Computed values

Hg$_2$Sr$_2$Te (R$\bar{3}$m, rhombohedral) by r2SCAN+rVV10 → highest Drude plasma frequency along any direction 2.99 eV, plasma frequency anisotropy (ω$_p$,max − ω$_p$,min) 0.02 eV
ZnPt$_2$Li (P4/mmm, tetragonal), wavelength: 633, thickness: 10 by DFT-r2SCAN → minimum principal-axis plasma energy ħω_p,min 6.74 eV, reflectivity R(λ = 633 nm) 67 %, localised surface plasmon Q factor (−ε$_1$/ε$_2$) for 633 nm light 0.52, lightness L* 85, a* 0.00, b* 3
AlTlO$_2$ (I$\bar{4}$2d, tetragonal) by r2SCAN+rVV10 → volumetric mass density 7.31 g/cc, E$_{hull}$ (compound itself excluded from the hull) 19 meV atom⁻¹, cohesion energy 5.29 eV atom⁻¹
K$_3$LuSi$_2$O$_8$H$_2$ (P$\bar{1}$, triclinic) by r2SCAN, quasi-harmonic to first order → average linear CTE at 300 K (r2SCAN) 14.8 ppm/K, average linear thermal expansion coefficient from 300 to 1000 K calculated with r2SCAN 16.0 ppm/K, average Grüneisen parameter at 300 K (r2SCAN) 1.21, α$_V$ B$_T$ (300 K, r²SCAN) 2.60 MPa/K
Li2CN2 (I4/mmm) by DFT-PBEsol → mean atomic volume 11.6 Å^3/atom [experimental value: volume = 11.78 Å³/atom (diffraction)]
BePtIr$_2$ (P4mm, tetragonal) by DFT-r2SCAN → ΔH$_f$ -0.26 eV atom⁻¹
TlPF$_6$Kr$_2$ (Fm$\bar{3}$m, cubic) by DFT-r2SCAN → mean atomic volume 19.7 Å^3/atom
Al$_2$Y (P6$_3$/mmc, hexagonal) by DFT-r2SCAN → average 700–1350 nm optical absorption per particle volume for a small spherical nanoparticle in water 5.2 μm² per μm³, average 400–700 nm optical absorption per particle volume for a small spherical nanoparticle in water 11.5 μm² per μm³
InAgSe$_2$ (P4/nmm, tetragonal), biaxial ε$_∥$ = +1.5%, (001) plane by DFT-PBEsol (remark: doubtful) → energy relative to the unstrained structure 2.242 meV atom⁻¹
Li$_{14}$Si$_3$O$_{13}$ (C2/c, monoclinic) by DFT-r2SCAN → total magnetic moment per atom 0.00 Bohr magnetons per atom
ZnMg$_2$N$_2$ (R$\bar{3}$m, rhombohedral) by DFT-r2SCAN → ΔH$_f$ -0.66 eV atom⁻¹
delta-WN by PET-OMAD-S (machine-learned potential) → mean atomic volume 10.1 Å^3/atom [experimental value: volume = 10.23 Å³/atom (diffraction)]
half-Heusler LiZnAs (F-43m) by DFT-PBEsol → volumetric mass density 4.805 g/cc, average nearest-neighbor distance 2.547 angstrom, lattice parameter along the a axis 5.882 angstrom, average distance from the As site to its 8 nearest neighbors 2.547 angstrom [experimental value: density = 4.58 g/cm³ (zincblende), a = 5.939 Å (powder, X-ray diffraction)]
rock-salt MnSe by HSE06+D3 → computed band gap 2.29 eV [experimental value: band gap = 2.5 eV (NaCl type)]
Ti2CoB2 (Cmmm) by DFT-r2SCAN → mean atomic volume 10.5 Å^3/atom
Sn$_2$Sr$_3$O$_3$Te$_3$ (R3m, rhombohedral) by DFT-r2SCAN → mean atomic volume 26.2 Å^3/atom